Crystal	Symmetry	Case	experiment	Functional	Remark	Result
CaMg$_2$Zn$_6$	Immm, No. 71	-	-	r²SCAN	-	real part of the dielectric function at 633 nm -19; imaginary dielectric function ε$_2$(633 nm) 23
amorphous GeSbTeS (atomic ratio Ge:Sb:Te:S = 28:36:17:19)	-	-	-	r2SCAN+rVV10	a learned potential made the glass; its conductivities tend to be high	minimum thermal conductivity κ$_{min}$ at room temperature from the Cahill model 0.34 W/m·K; high-temperature limit of the Cahill-Pohl minimum thermal conductivity 0.34 W/m·K; speed of sound (longitudinal) 2.79 km/s; transverse sound velocity v$_t$ 1.53 km/s
KDyS$_2$	R-3m, No. 166	Dy-site vacancy (V$_{Dy}$)	-	r2SCAN+rVV10 with HSE06 band edges	further charges may be stable	ZPL of the conduction-band-to-defect transition (initial charge state -2) 1.62 eV; relaxation energy for electron capture in charge state -2 0.57 eV; avg. phonon energy (e⁻ capture at q = -2) 23 meV; lower bound on the HR factor for electron capture at charge -2 24.8; classical barrier for electron capture by multiphonon emission at a center of charge -2 0.48 eV; PL peak position for radiative electron capture by the -2 charge state 1.05 eV
amorphous Hf$_{25.6}$Si$_{5.7}$Al$_{2.4}$O$_{66.3}$	-	-	-	r2SCAN+rVV10	a learned potential made the glass	electronic dielectric constant 3.86; static dielectric constant 16.0
Li$_4$ZrRuO$_6$	C2, No. 5	-	-	r2SCAN shifted to the HSE06 gap	-	refractive index at 589 nm approximately along c* 2.07; refractive index at 589 nm for light polarized at 9° to a 2.29; refractive index n$_b$ at 589 nm 2.57
Na2AuPO4	I-42m	on the lattice of Na2AgPO4	-	r2SCAN0+SOC	-	calculated lowest direct bandgap 3.679 eV
FeH$_2$Cl$_2$	Cccm, No. 66	-	-	HSE06	-	calculated E$_g$ 3.6 eV
Co2(TeO3)F2	Pnma	-	-	r2SCAN+U	-	one-dimensional r.m.s. amplitude of vibration of cobalt atoms at 0 K 0.041 angstrom; one-dimensional r.m.s. amplitude of vibration of tellurium atoms at 0 K 0.033 angstrom; one-dimensional r.m.s. amplitude of vibration of oxygen atoms at 0 K 0.059 angstrom; one-dimensional r.m.s. amplitude of vibration of fluorine atoms at 0 K 0.063 angstrom
C$_{18}$H$_{12}$N$_2$S$_2$	C2, No. 5	-	-	r2SCAN+rVV10	-	nitrogen electric field gradient (V$_{zz}$) -7.71 ×10²¹ V/m²; N quadrupolar asymmetry parameter η$_Q$ 0.44; abs(C$_Q$) for N 3.81 MHz; frequency of the uppermost N NQR line 3.28 MHz; sulfur electric field gradient (V$_{zz}$) 20.1 ×10²¹ V/m²; S quadrupolar asymmetry parameter η$_Q$ 0.47
hexagonal La$_2$O$_3$	-	Y incorporated on the La sublattice next to an O self-interstitial (Y$_{La}$–O$_{i}$)	-	HSE06	-	metastable (2+/1+) thermodynamic transition level above the valence band edge 1.58 eV; metastable (2+/1+) thermodynamic transition level below the conduction band edge 3.72 eV; metastable (1+/0) thermodynamic transition level above the valence band edge 0.61 eV; metastable (1+/0) thermodynamic transition level below the conduction band edge 4.69 eV; metastable (0/1−) thermodynamic transition level above the valence band edge 2.99 eV; metastable (0/1−) thermodynamic transition level below the conduction band edge 2.32 eV
TaBO4	I41/amd	-	volume 8.82 Å³/atom (diffraction)	HSE06	-	cell volume per atom 9 Å^3/atom
PtGe3O8	P-421m	-	-	r²SCAN	-	formation energy from the elements -1.5 eV atom⁻¹
rutile TiO$_2$	P4$_2$/mnm, No. 136	O-site vacancy next to H in an interstitial position (V$_{O}$–H$_{i}$)	-	HSE06	sensitive to the host's soft mode; v_O–H_i(+3) may not be converged	metastable (3+/2+) thermodynamic transition level above the valence band edge 3.01 eV; metastable (3+/2+) thermodynamic transition level below the conduction band edge 0.37 eV
Ni$_5$Cu$_2$Zn$_2$	C2/m, No. 12	-	-	r²SCAN	-	electronic density of states at the Fermi level N(E$_F$) 0.77 per eV per atom
SrB$_2$O$_4$	Pbcn, No. 60	Ge incorporated on the B sublattice (Ge$_{B}$)	-	HSE06	further charges may be stable	(1+/1−) thermodynamic transition level above the valence band edge 3.30 eV; (1+/1−) thermodynamic transition level below the conduction band edge 3.53 eV
SrPdN	P4$_2$/mmc, No. 131	-	-	r²SCAN	-	cell volume per atom 19 Å^3/atom
amorphous Ge$_{22.7}$Ti$_{10.7}$O$_{66.7}$	-	-	-	r2SCAN+rVV10	a learned potential made the glass	mean Born charge of Ge 3.59 e; mean Born charge of O -1.91 e; mean Born charge of Ti 4.41 e
ZnGa$_2$Te$_3$S	P1, No. 1	-	-	r2SCAN+rVV10	-	phonon free energy F$_{ph}$(50 K) 27 meV/atom; phonon free energy F$_{ph}$(100 K) 22 meV/atom; phonon free energy F$_{ph}$(200 K) -2 meV/atom; phonon free energy F$_{ph}$(298 K) -36 meV/atom; phonon free energy F$_{ph}$(600 K) -184 meV/atom; phonon free energy F$_{ph}$(1000 K) -440 meV/atom
Li2RhIn	F-43m	-	-	r²SCAN	-	phonon free energy F$_{ph}$(50 K) 41 meV/atom; phonon free energy F$_{ph}$(100 K) 38 meV/atom; phonon free energy F$_{ph}$(200 K) 22 meV/atom; phonon free energy F$_{ph}$(298 K) -4 meV/atom; phonon free energy F$_{ph}$(600 K) -123 meV/atom; phonon free energy F$_{ph}$(1000 K) -339 meV/atom
KFe(CO)$_3$(CN)$_3$	R-3, No. 148	-	-	r2SCAN+rVV10	-	abs(C$_Q$) for N 3.67 MHz; frequency of the uppermost N NQR line 2.78 MHz
ZnAlPS	R3m, No. 160	-1% biaxial strain in the (10-10) plane	-	PET-MAD-S 1.6 (machine-learned potential)	-	cell volume per atom 20 Å^3/atom
Rb$_2$HgTeS	P2$_1$/m, No. 11	-	-	r2SCAN+rVV10	-	C$_{44}$ 11.3 GPa; C$_{55}$ 4.0 GPa; C$_{66}$ 5.1 GPa; C$_{15}$ 4.2 GPa; C$_{25}$ -0.5 GPa; C$_{35}$ 1.4 GPa
YCuS2	P212121	holes	-	HSE06+SOC	-	Seebeck coefficient at 600 K and a carrier concentration of 1e+18 cm⁻³ 669 μV K⁻¹; Seebeck coefficient at 600 K and a carrier concentration of 1e+19 cm⁻³ 472 μV K⁻¹; Seebeck coefficient at 600 K and a carrier concentration of 1e+20 cm⁻³ 281 μV K⁻¹; Seebeck coefficient at 600 K and a carrier concentration of 1e+21 cm⁻³ 128 μV K⁻¹
MgZn4Se4Te	Imm2	-	-	r²SCAN	-	a 4.113 angstrom; b 4.115 angstrom; c-axis lattice parameter 29.02 angstrom; mass density 4.931 g/cc; average nearest-neighbor distance ⟨d$_{NN}$⟩ 2.497 angstrom